DFT results

CHGNet 0.3.0 (machine-learned potential) predicts that PbI2 in Pnma has a cell volume per atom of 48.0 Å³/atom. Measurements on PbI2 (R-3m) find a volume of 41.84 Å³/atom (diffraction).
r2SCAN, at 0 K, by one route gives WSb$_2$O$_6$ in #42 a spontaneous polarization of 136.8 μC/cm2.
HSE06 predicts that InS in #140 has a theoretical density of 4.705 g/cc, an avg. NN distance r$_{NN}$ of 2.694 Å, a cell parameter a of 7.913 Å, a lattice constant c of 6.624 Å and a S–neighbour distance averaged over the 2 closest atoms of 2.487 Å. In experiments on InS (Pnnm), the density is 5.18 g/cm³.
PBEsol gives AlB$_5$N$_6$ in #156 (at 5 GPa) a lowest zone-centre optic mode frequency (negative when imaginary) of 152.2 1/cm, a mean κ$_{lat}$ (T = 300 K) of 250.1 W/mK, a lattice thermal conductivity perpendicular to the c axis at 300 K of 326.8 W/mK and an isotropic average of the lattice thermal conductivity tensor at 300 K in the absence of isotopic disorder of 313.3 W/mK.